Task: estimate the hybrid DFT (HSE06) result for rhombohedral LaZr3F15 in R3m.
Answer: calculated bandgap energy 8.3 eV

Q: What does r2SCAN+rVV10 give for cubic Ho4Sb3Te in Pm-3m (remark: 4f levels left out)?
A: The calculated bandgap energy is 0.0 eV.

Task: estimate the hybrid DFT (HSE06) result for Sr7Ag24BeF48 in Cm.
Answer: calculated bandgap energy 0.0 eV

Task: estimate the hybrid DFT (HSE06) result for orthorhombic BaGa2Sb2 in Pnma.
Answer: calculated bandgap energy 0.4 eV
Measurements on it find a band gap of 0.35 eV (orthorhombic, approximate).

Task: estimate the hybrid DFT (HSE06) result for orthorhombic Y2HfO5 in Pnma.
Answer: calculated bandgap energy 5.3 eV

Task: estimate the DFT (PBEsol) result for cubic RhPtSi in F-43m.
Answer: calculated bandgap energy 0.0 eV

Task: estimate the hybrid DFT (HSE06) result for trigonal TlHgUBr6 in P-31c.
Answer: calculated bandgap energy 1.3 eV

Q: What does hybrid DFT (HSE06) give for triclinic Sc(NH3)2Br3 in P-1?
A: The calculated bandgap energy is 4.6 eV.

Task: estimate the hybrid DFT (HSE06) result for trigonal CaYInCl6 in P-31c.
Answer: calculated bandgap energy 4.4 eV

Task: estimate the evGW0 result for tetragonal Zn3P2S8 in P-4n2 (geometry: r2SCAN).
Answer: calculated bandgap energy 4.3 eV
As measured, it has a band gap of 3.12 eV (optical).

Task: estimate the HSE06+D3 result for monoclinic PbBi7O8Cl8 in Pm (without spin polarization).
Answer: calculated bandgap energy 1.6 eV

Task: estimate the hybrid DFT (HSE06) result for (NF4)(BF4) in Pbcm.
Answer: calculated bandgap energy 7.1 eV